DFT results

KNaS [Pnma] by an estimate of Eu²⁺'s light (r²SCAN+U ΔSCF and a learned potential's force constants) => estimated Stokes shift of Eu²⁺ 0.20 eV, estimated width of Eu²⁺'s emission band at 300 K 176 meV
SrBr2 (strontium bromide) [P4/n] by an estimate of Eu²⁺'s light (r²SCAN+U ΔSCF and a learned potential's force constants) => estimated Stokes shift of Eu²⁺ 0.12 eV, estimated width of Eu²⁺'s emission band at 300 K 132 meV
RbKSi2H6 [R-3m] by an estimate of the light of Eu²⁺ (r²SCAN+U ΔSCF and a learned potential's force constants for a structure that it relaxed and DFT didn't) => estimated Stokes shift of Eu²⁺ 0.51 eV, estimated width of Eu²⁺'s emission band at 300 K 300 meV